DFT results

We ran PBEsol on palladinite (PdO) (remark: without LO-TO splitting) and found that its highest Γ-point phonon frequency is 600 cm⁻¹. Experimentally, it has a highest zone-centre phonon of 651 cm⁻¹ (B1g, highest of Raman-active modes only, Raman scattering).

When C1 N2 Ta2 W1 (space group P3m1, #156) is calculated with SevenNet-0 (machine-learned potential) (remark: without LO-TO splitting), the highest Γ-point phonon frequency is 727 cm⁻¹.

We ran PBEsol on In1 P1 (at 6 gigapascals) (remark: without LO-TO splitting) and found that its highest Γ-point phonon frequency is 326 cm⁻¹. When In1 P1 (zinc blende, F-43m) at ambient pressure is measured, the highest zone-centre phonon is 302 cm⁻¹ (confocal micro-Raman).

When F3 H1 Hf1 (space group R-3m, #166) is calculated with r2SCAN (remark: without LO-TO splitting), the highest Γ-point phonon frequency is 1006 cm⁻¹.

When cubic TiC (at 6 gigapascals) is calculated with r2SCAN (remark: without LO-TO splitting), the highest Γ-point phonon frequency is 530 cm⁻¹.

When cubic ZnS (at 7.5 gigapascals) is calculated with PET-OMAD-S (machine-learned potential) (remark: without LO-TO splitting), the highest Γ-point phonon frequency is 322 cm⁻¹. Measurements on ZnS (F-43m) at ambient pressure find a highest zone-centre phonon of 277.5 cm⁻¹ (16 K, Raman scattering).

When Au1 Cu1 In1 Sn1 (space group P3m1, #156) is calculated with PET-MAD-S 1.6 (machine-learned potential) (remark: without LO-TO splitting), the highest Γ-point phonon frequency is 200 cm⁻¹.

When Au3 Cs1 S2 (space group P-3m1, #164) is calculated with PBEsol (remark: without LO-TO splitting), the highest Γ-point phonon frequency is 341 cm⁻¹.

We ran PBEsol on cubic ReO3 (space group Pm-3m, #221) (at 20 gigapascals) (remark: without LO-TO splitting) and found that its highest Γ-point phonon frequency is 856 cm⁻¹.

When Cu1 In1 Ni2 (space group F-43m, #216) is calculated with MACE-MPA-0 (machine-learned potential) (remark: without LO-TO splitting), the highest Γ-point phonon frequency is 201 cm⁻¹.

We ran SevenNet-0 (machine-learned potential) on Zr2HfCN2 (space group P-3m1) (remark: without LO-TO splitting) and found that its highest Γ-point phonon frequency is 530 cm⁻¹.

We ran GFN1-xTB (tight binding) on anatase TiO2 (space group I4_1/amd, #141) (remark: without LO-TO splitting) and found that its highest Γ-point phonon frequency is 535 cm⁻¹. Experiment gives it a highest zone-centre phonon of 639 cm⁻¹ (anatase, powder, Raman).

We ran PET-OMat-S (machine-learned potential) on Ti (space group P6/mmm, #191) (at 12 gigapascals) (remark: without LO-TO splitting) and found that its highest Γ-point phonon frequency is 238 cm⁻¹.

When ε-TiH2 is calculated with PBEsol (remark: without LO-TO splitting), the highest Γ-point phonon frequency is 1371 cm⁻¹.

When S1 Sn3 Te2 (space group P-3m1, #164) is calculated with PBEsol (remark: without LO-TO splitting), the highest Γ-point phonon frequency is 179 cm⁻¹.

We ran PBEsol on chalcopyrite CuGaTe2 (remark: without LO-TO splitting) and found that its highest Γ-point phonon frequency is 205 cm⁻¹.

When F4 Na2 Pd1 (space group P2_1/c, #14) is calculated with r2SCAN+rVV10 (remark: without LO-TO splitting), the highest Γ-point phonon frequency is 526 cm⁻¹.

When Al5 Pt1 Ta2 (space group P4/mmm, #123) is calculated with EAM (force field) (remark: doubtful: it relaxed to a cell whose proportions differ from the given one's by over 8%; without LO-TO splitting), the highest Γ-point phonon frequency is 299 cm⁻¹.

We ran GFN1-xTB (tight binding) on C1 Si3 Sn4 (space group P3m1, #156) (remark: without LO-TO splitting) and found that its highest Γ-point phonon frequency is 548 cm⁻¹.

When Al2 Ga1 In1 P4 (space group R3m, #160) is calculated with SevenNet-l3i5 (machine-learned potential) (remark: without LO-TO splitting), the highest Γ-point phonon frequency is 417 cm⁻¹.

We ran r2SCAN on Al2 Ru1 Ti1 (space group F-43m, #216) (remark: without LO-TO splitting) and found that its highest Γ-point phonon frequency is 386 cm⁻¹.

When 2H-AgCoO2 (space group P6_3/mmc, #194) is calculated with PBEsol (remark: without LO-TO splitting), the highest Γ-point phonon frequency is 647 cm⁻¹.

We ran PBEsol on Al2 P1 Sb1 (space group P3m1, #156) (at 0.5 gigapascals) (remark: without LO-TO splitting) and found that its highest Γ-point phonon frequency is 415 cm⁻¹.

We ran PBEsol on delafossite CuAlO2 (space group R-3m, #166) (remark: without LO-TO splitting) and found that its highest Γ-point phonon frequency is 753 cm⁻¹. When CuAlO2 (R-3m) is measured, the highest zone-centre phonon is 767 cm⁻¹ (delafossite, powder, Raman spectroscopy).